| Element | Electron affinity (eV) |
|---|---|
| astatine | 2.42 |
| thorium | 0.61 |